1. MnP-type NiSi (Pnma): r²SCAN ω_p 5.4 eV, r.m.s. band velocity at the Fermi level 0.74 ×10⁶ m/s, logarithmic average phonon frequency ω_log 24 meV, root-mean-square phonon energy ħω_2 weighted by electron–phonon coupling 29 meV, λ⟨(ħω)²⟩ 200 meV², λ-weighted median phonon energy 24 meV; vs lab value: plasma energy 3.8 eV (Drude fit to optical constants)